1. Ti6AlInC2 (Pmma), 2 + 2 superlattice: PET-OMAD-S (machine-learned potential) atomic volume 14.5 Å^3/atom
2. Hf2TaN4 (I4/mmm, No. 139): r2SCAN atomic volume 12.1 Å^3/atom
3. rock-salt muriate of potash: PET-OMAD-S (machine-learned potential) atomic volume 30.4 Å^3/atom; vs expt.: volume 31.08 Å³/atom (298 K, diffraction)
4. KIrSe2 (R-3m, No. 166): r2SCAN atomic volume 22.9 Å^3/atom
5. NaCuSnSe2 (P4/nmm, No. 129): HSE06 atomic volume 22.7 Å^3/atom
6. RbC2H (P4/nmm, No. 129): r2SCAN+rVV10 atomic volume 21.1 Å^3/atom
7. In5Sn (R32, No. 155): vdW-DF-cx atomic volume 26.9 Å^3/atom
8. C15 LaMg2 (Fd-3m, No. 227): PBE atomic volume 28.3 Å^3/atom; vs expt.: volume 28.49 Å³/atom (295 K, diffraction)